Computed values

dolomite CaMgC2O6 (R-3), -3% biaxial strain in the (0001) plane, other dimensions held | DFT (PBEsol) | computed smallest direct gap 5.411 eV
rock-salt BaSe (No. 225) | PBEsol+SOC | computed smallest direct gap 1.801 eV; vs experiment: smallest direct gap = 3.66 eV (NaCl structure, 2 K, at X)
ordered InTe0.5Se0.5 (No. 8), [001]–[010] shear strain: +3.38% | r2SCAN+D3(BJ) | computed smallest direct gap 0.699 eV
MgCd2S3 (No. 186), +2% equibiaxial strain in (10-10) | DFT-LDA | computed smallest direct gap 1.201 eV
wurtzite BeO (P63mc), at 3 GPa | HSE06@PBE | computed smallest direct gap 9.660 eV; vs experiment: BeO (wurtzite, P63mc) at ambient pressure: band gap = 10.5 eV (approximate value)
SrTiO3 (No. 99) | HSEsol | computed smallest direct gap 3.727 eV; vs experiment: SrTiO3 (Pm-3m): smallest direct gap = 3.74 eV (photoelectrolysis quantum efficiency)
KYZr2O6 (No. 38) | DFT (PBEsol) | computed smallest direct gap 4.101 eV
NaInSe2 (No. 166) | HSE06 hybrid DFT | computed smallest direct gap 2.177 eV
zinc-blende BeS | DFT (PBEsol) | computed smallest direct gap 5.548 eV
hexagonal diamond Si, pressure: 2 GPa | DFT (PBEsol) | computed smallest direct gap 1.028 eV; vs experiment: Si (Fd-3m) at ambient pressure: smallest direct gap = 3.4 eV (298 K, at Γ)
TiSnS4 (No. 82), +3% axial strain along [001] at fixed cross-section | GW (G0W0@PBE) | computed smallest direct gap 2.346 eV
halite (NaCl) | GW (G0W0@PBE) | computed smallest direct gap 8.070 eV; vs experiment: band gap = 8.5 eV (rock-salt, approximate)
strontiofluorite (SrF2), pressure: 5 GPa | GW (G0W0@PBE) | computed smallest direct gap 10.66 eV
CsBr2F (No. 123), +2% equibiaxial strain in (001) | r2SCAN meta-GGA | computed smallest direct gap 2.248 eV
vacancy-ordered double perovskite Cs2PtCl6 (No. 225) | r2SCAN meta-GGA | computed smallest direct gap 2.266 eV; vs experiment: optical gap = 2.16 eV (powder)
rock-salt BaTe (No. 225), -2% equibiaxial strain in (110) | HSE06@PBE | computed smallest direct gap 2.464 eV
2H-GaAs, uniaxial strain ∥ [11-20]: -2.25% | HSE06@PBE | computed smallest direct gap 1.311 eV; vs experiment: unstrained GaAs (F-43m): band gap = 1.42 eV (300 K, bulk)
(010) InGa3AsPSb2 surface (No. 8), 6.3 Å thick film | DFT-LDA | computed smallest direct gap 0.415 eV
Ge2Si (No. 141), +3% equibiaxial strain in (001) | HSE06@PBE (remark: doubtful: a single step from semilocal orbitals may not be sound here) | computed smallest direct gap 0.248 eV
LiBiCl4 (No. 12), freestanding sheet, number of layers: 1 | LDA (VWN) | computed smallest direct gap 3.035 eV
cristobalite-type BAsO4 | HSE06@PBE | computed smallest direct gap 6.704 eV
(001) rock-salt CsCl surface (No. 225), 13.8 Å thick film | DFT (PBEsol) | computed smallest direct gap 4.746 eV; vs experiment: bulk CsCl (Pm-3m): band gap = 8.3 eV
zinc-blende BN, uniaxial strain ∥ [110]: -2.4% | WC | computed smallest direct gap 8.426 eV; vs experiment: BN (hexagonal (layered), P63/mmc): smallest direct gap = 6.42 eV (film, 300 K, photocurrent excitation spectroscopy)
CuNbO3 (No. 167), biaxially strained by +2% in the (0001) plane, cell otherwise fixed | LDA+SOC | computed smallest direct gap 0.329 eV; vs experiment: unstrained CuNbO3 (C2/m): smallest direct gap = 2.09 eV (powder, diffuse reflectance)
zinc-blende ZnSe (No. 216), pressure: 1 GPa | HSE06@PBE | computed smallest direct gap 2.465 eV; vs experiment: ZnSe (cubic, F-43m) at ambient pressure: band gap = 2.67 eV (300 K)
BaGeF6 (No. 166) | GW (G0W0@PBE) | computed smallest direct gap 10.15 eV
(001) BiGaO3 surface (No. 12), 20.7 Å thick film | HSE06@PBE | computed smallest direct gap 3.025 eV
SrMgSe2 (No. 166) | HSE06@PBE | computed smallest direct gap 3.301 eV
CdHgZnTe3 (No. 156), uniaxial strain ∥ [11-20]: -0.8% | PBE+D3 | computed smallest direct gap 0.162 eV
Janus SnSSe | GW (G0W0@PBE) | computed smallest direct gap 1.850 eV
Cs2AgBiBr6 (Fm-3m) | HSE06 hybrid DFT | computed smallest direct gap 3.214 eV; vs experiment: Cs2AgBiBr6 (Fm-3m): smallest direct gap = 2.5 eV (film, optical absorption)
TeSe (C2) | DFT (PBEsol) (remark: doubtful: the gap is so narrow that the bands may be crossed or inverted) | computed smallest direct gap 0.101 eV; vs experiment: Se0.5Te0.5 (alloy, P3121): optical gap = 0.75 eV (approximate, nominal composition, optical absorption)